First-principles data

RbBrO4 (rubidium perbromate) (space group #62) was studied in r²SCAN, where its upper limit of the phonon spectrum equals 932 cm-1, its highest zone-center longitudinal optical phonon frequency equals 932 cm-1, its phonon band center equals 337 cm-1, its Debye characteristic temperature from the first moment of the phonon spectrum equals 647 K, its width of the widest forbidden frequency range between phonon bands equals 392 cm-1 and its zero-point energy (ZPE) equals 62.7 meV atom⁻¹.

Within r²SCAN, Sr2Au3Al4Sn (space group P-4m2) is found to have a lightness in the CIE L*a*b* color space of 79, a CIELAB a* (+ red, − green) of 3, a CIE b* of 4 and a chroma C* of 5.

Within r²SCAN, Ba1 F4 Ge1 O1 (space group #57) (at T = 300 K) is found to have a lattice contribution to the thermal conductivity along a within one grain of size 100 nm of 1.1 W/m-K, an intragranular κ_lat along the b axis (grain size 100 nm) of 1.6 W/m-K and a lattice thermal conductivity along the c axis within a single 100 nm grain of 3.3 W/m-K.

Within r2SCAN+rVV10, wurtz-stannite Li2CdGeS4 is found to have a maximum acousto-optical figure of merit n⁶p²/(ρv³) for longitudinal sound waves of 9.53 10⁻¹⁵ s³/kg, a Brillouin figure (n⁷p²/ρv)_max of 303 10⁻⁹ m² s/kg, a pressure coefficient of the mean refractive index of 11.18 10⁻³ per GPa and a maximum stress-optic coefficient of 13.51 per TPa.

Fe5CoGe6 (space group P2/m) was studied in r²SCAN, where its plasma frequency ωp equals 2.18 eV, its rms band velocity at the Fermi level equals 2.40 ×10⁵ m/s, its ρλ equals 27.3 ×10⁻¹⁶ Ω m², its plasma frequency along the direction where it is lowest equals 2.00 eV, its maximum plasma frequency equals 2.35 eV and its ρλ along the most favorable axis equals 22.8 ×10⁻¹⁶ Ω m².

Within r2SCAN+rVV10, I4/mmm MoSi2(101) on top of P6_3/mmc Zr(0001) is found to have a work of separation of 4.28 J/m², a shortest nearest-neighbour distance across the interface of 2.64 Å and a Φ(film) − Φ(substrate) of 0.73 eV.

Within HSE06, Co1 Fe2 O24 P6 V3 (space group #1) is found to have a maximum magnitude of the atomic-sphere moment μ(Fe) of 3.55 Bohr magnetons, a maximum magnitude of the atomic-sphere moment μ(Co) of 2.60 Bohr magnetons and a maximum magnitude of the atomic-sphere moment μ(V) of 0.81 Bohr magnetons.

KP (potassium monophosphide) (space group #19) (at T = 300 K) was studied in r2SCAN+rVV10, where its third- to second-order force ratio F3/F2 in percent at classical thermal displacements equals 26, its four-phonon percentage of the total scattering rate of heat-carrying phonons equals 8 and its percent of lattice heat conduction due to interband phonon tunneling equals 16.

Within r²SCAN, Ta5Ni4P4 (space group I4/m) is found to have an enthalpy of formation of -0.8 eV per atom.

Within PBEsol+DMFT, Fe1 Na1 P2 Ru1 (space group #22) (F222 site ordering) is found to have a largest screened d-shell local moment in the paramagnetic phase of 0.313 Bohr magnetons, a largest instantaneous d-shell magnetic moment of 1.715 Bohr magnetons and a quasiparticle mass enhancement of 1.302.

Within HSE06, a (0001)-oriented Au2 Mg4 Sn1 surface (space group #166) (7.7 Å slab) is found to have a workfunction of 3.3 eV.

Within r²SCAN, Cd1 Pb4 S1 Te4 (space group #166) (under uniaxial strain of +3% in the [1-100] direction, other dimensions fixed) is found to have an energy relative to the unstrained structure of 5.365 meV atom⁻¹ and a σ_uniaxial (tensile > 0) of 1.644 GPa.

Mn2 O4 Sr2 Te1 (space group #62) was studied in r²SCAN, where its net spin moment equals 0.0 Bohr magnetons per atom.

Within r²SCAN, Ag4 P2 S7 (space group #15) is found to have a highest LO frequency of the IR-active modes of 591 cm-1.

Within optB86b-vdW, F8 In1 Nb1 (space group #2) is found to have an enthalpy of formation of -2.9 eV per atom.

Within r2SCAN+SOC, Sc2Mn3Co (space group Cmcm) is found to have a spin-only saturation magnetization μ₀M_s of 0.30 T.

Ga3 La3 Pd8 (space group #12) was studied in r²SCAN, where its average Bader charge of La equals 1.59 e, its average Bader charge of Pd equals -0.70 e and its average Bader charge of Ga equals 0.29 e.

Within r²SCAN, Tl3Sc2PuS6 (space group C2/m) is found to have an average volume per atom of 25 A^3/atom.

Within BLYP, Heusler Cu2NiSn is found to have an average volume per atom of 15 A^3/atom. Measurements on it find a volume of 13.26 Å³/atom (diffraction).

Within r2SCAN+U+rVV10, Br5 Fe1 Fr3 (space group #72) is found to have a ΔE_hull of 14 meV atom⁻¹, a volumetric mass density of 5.21 g/cm³ and a ΔHf (incl. SOC) of -1.630 eV per atom.

Within HSE06, C4 Ru2 Ti1 W1 (space group #25) is found to have a theoretical electronic band gap of 0.0 eV.

Within r²SCAN, a (110)-oriented Ca2 Ga7 Ge1 surface (space group #115) is found to have a workfunction of 3.8 eV.

Rb2CuTe2 (space group C2/m) was studied in r2SCAN+rVV10, where its Vzz(Cu) equals 3.04 ×10²¹ V/m², its EFG asymmetry parameter η at the Cu site equals 0.15, its Cu quadrupolar coupling constant CQ (absolute value) equals 16.2 MHz and its Cu NQR frequency ν_NQR (highest line) equals 8.11 MHz.

Within r2SCAN+rVV10, Cl5 O4 Re2 (space group #1) is found to have a valence band effective density of states Nv at 300 K of 9.6e+20 per cm³, an E(VB) − E(VB−1) in the spin channel of the valence-band maximum of 0.92 eV and an energy distance to the opposite-spin VBM of 0.80 eV.

La2S3 (lanthanum sulfide) (space group #70) was studied in PBEsol, where its static dielectric constant ε0 equals 16. When La2S3 (phase not stated) is measured, the static permittivity is 19.6 (at 1 kHz).

Within r²SCAN, Gd1 O9 Ta3 (space group #11) is found to have a bulk/shear modulus ratio of 1.59, a longitudinal wave velocity of 5.62 km s⁻¹, a shear sound velocity of 3.29 km s⁻¹, a mean sound speed of 3.65 km s⁻¹, a Debye temperature of 467 K and a minimum lattice contribution to the thermal conductivity of 1.3 W/m-K.

Silicon replacing antimony (Si_Sb) in ordoñezite (zinc antimonate) was studied in r2SCAN with HSE06 band edges, where its number of unpaired spins in charge state 0 equals 1 and its number of unpaired spins in charge state -1 equals 0.00.

Within OFR2, B2 Mo1 O8 W1 (space group #81) ((1+1) SL) (remark: doubtful: the cell isn't fully relaxed) is found to have an average volume per atom of 14 A^3/atom.

GeAs (germanium arsenide) (space group #160) was studied in r2SCAN+rVV10, where its plasma frequency ωp equals 0.51 eV, its rms band velocity at the Fermi level equals 3.21 ×10⁵ m/s, its ρλ equals 646 ×10⁻¹⁶ Ω m², its plasma frequency along the direction where it is lowest equals 0.41 eV, its maximum plasma frequency equals 0.67 eV and its ρλ along the most favorable axis equals 416 ×10⁻¹⁶ Ω m².

An oxygen self-interstitial (O_i) in Mg1 O4 Zn3 (space group #8) (at the defect's most favorable μ limit) was studied in r2SCAN with HSE06 band edges (remark: further charges may be stable), where its formation energy ΔEf with the Fermi level at the center of the bandgap equals 2.65 eV.

Within r2SCAN with HSE06 band edges, the titanium vacancy (V_Ti) in In2 O7 Ti2 (space group #12) (at the defect's most favorable μ limit) (remark: further charges may be stable) is found to have a formation energy at the VBM for charge state +3 of 0.99 eV, a formation energy at the VBM for charge state +2 of 2.36 eV, a formation energy at the VBM for charge state +1 of 3.80 eV, a formation energy at the VBM for charge state 0 of 6.02 eV and a formation energy at the VBM for charge state -1 of 8.49 eV.

Within r2SCAN+rVV10, Er6Ga2Al (space group Immm) is found to have a volumetric mass density of 8.49 g/cm³, an energy above the lowest-energy combination of other phases of 1 meV atom⁻¹ and a DOS at the Fermi level of 0.46 per eV per atom.